Computed values

Within GGA-PBE, 2H-CuInO2 (space group P63/mmc) (+3.6% shear strain between [11-20] and [0001]) is found to have a lowest optical phonon at the zone centre (negative if imaginary) of 38.07 cm⁻¹. 2H-SiC (space group P63mc) (-1.5% biaxial strain in the (10-10) plane) was studied in PET-OMat-S+D3(BJ) (machine-learned potential), where its lowest optical phonon at the zone centre (negative if imaginary) equals 250.5 cm⁻¹, its mean lattice thermal conductivity at 300 K equals 629.9 W/(m K), its lattice thermal conductivity across the c axis at 300 K equals 661.0 W/(m K), its lattice thermal conductivity along the c axis at 300 K equals 567.6 W/(m K) and its mean lattice thermal conductivity at 300 K with a single isotope of each element equals 719.7 W/(m K). Experiment gives unstrained SiC (4H, P63mc) a thermal conductivity of 345 W/(m K) (single crystal, along c, 300 K, semi-insulating). Experiment gives unstrained SiC (6H, P63mc) a thermal conductivity of 490 W/(m K) (single crystal, in the basal plane, 300 K, high purity). Experiment gives unstrained SiC (hexagonal (listed as wurtzite), P63mc) a thermal conductivity of 4.9 W/(cm K). Cu6MnO8 (space group R-3m) was studied in MACE-MPA-0 (machine-learned potential), where its lowest optical phonon at the zone centre (negative if imaginary) equals -136.4 cm⁻¹. Within LDA, rhombohedral antimony(III) telluride (space group R-3m) ((0001) biaxial strain, ε = -1.5%) is found to have a lowest optical phonon at the zone centre (negative if imaginary) of 52.38 cm⁻¹. L12 ScGa3 (space group Pm-3m) (-2.25% biaxial strain in the (111) plane) was studied in GGA-PBE, where its lowest optical phonon at the zone centre (negative if imaginary) equals 126.7 cm⁻¹. Within SevenNet-l3i5+D3(BJ) (machine-learned potential), rhombohedral Na2TaNbO6 (space group R3) is found to have a lowest optical phonon at the zone centre (negative if imaginary) of 66.74 cm⁻¹. Within GGA-PBE, cubic Rb4Br3Cl (space group Pm-3m) is found to have a lowest optical phonon at the zone centre (negative if imaginary) of 33.54 cm⁻¹. Within PET-OMat-S (machine-learned potential), half-Heusler TiNiGe (space group F-43m) is found to have a lowest optical phonon at the zone centre (negative if imaginary) of 235.1 cm⁻¹, a mean lattice thermal conductivity at 300 K of 19.43 W/(m K) and a mean lattice thermal conductivity at 300 K with a single isotope of each element of 21.46 W/(m K). Within GGA-PBE, cubic LiMgPdCd (space group F-43m) is found to have a lowest optical phonon at the zone centre (negative if imaginary) of 125.8 cm⁻¹. Within LDA, CoTe (space group P63/mmc) is found to have a lowest optical phonon at the zone centre (negative if imaginary) of 109.4 cm⁻¹. trigonal NbRu3Al2 (space group P-3m1) was studied in GGA-PBEsol, where its lowest optical phonon at the zone centre (negative if imaginary) equals 170.3 cm⁻¹, its resistivity from phonons at 300 K (in the basal plane) equals 16.54 μΩ cm, its resistivity from phonons at 300 K (along c) equals 19.48 μΩ cm, its electron-phonon coupling constant λ equals 0.213 and its electrons' mean free path at 300 K equals 9.580 nm. Within GGA-PBEsol, hexagonal LiO (space group P63/mmc) (at 6 GPa) is found to have a lowest optical phonon at the zone centre (negative if imaginary) of 152.9 cm⁻¹, a mean lattice thermal conductivity at 300 K of 10.10 W/(m K), a lattice thermal conductivity across the c axis at 300 K of 11.38 W/(m K), a lattice thermal conductivity along the c axis at 300 K of 7.546 W/(m K) and a mean lattice thermal conductivity at 300 K with a single isotope of each element of 10.22 W/(m K). Within GGA-PBEsol, fluorite-type lanthanum dihydride ((001) biaxial strain, ε = +0.5%) is found to have a lowest optical phonon at the zone centre (negative if imaginary) of 832.9 cm⁻¹, a resistivity from phonons at 300 K (in the basal plane) of 16.61 μΩ cm, a resistivity from phonons at 300 K (along c) of 16.06 μΩ cm, an electron-phonon coupling constant λ of 0.197 and an electrons' mean free path at 300 K of 10.47 nm. In the lab, unstrained LaH2 (Fm-3m) shows a resistivity of 30 μΩ cm (295 K). TiNi4Al (space group F-43m) was studied in MACE-MPA-0 (machine-learned potential), where its lowest optical phonon at the zone centre (negative if imaginary) equals -46.56 cm⁻¹. trigonal W4Al2CN (space group P-3m1) was studied in PET-MAD-S 1.6 (machine-learned potential), where its lowest optical phonon at the zone centre (negative if imaginary) equals 50.31 cm⁻¹. Within GFN1-xTB (tight binding), zinc-blende AlAs (space group F-43m) (+4.5% uniaxial strain along [001], other dimensions held) is found to have a lowest optical phonon at the zone centre (negative if imaginary) of 309.0 cm⁻¹.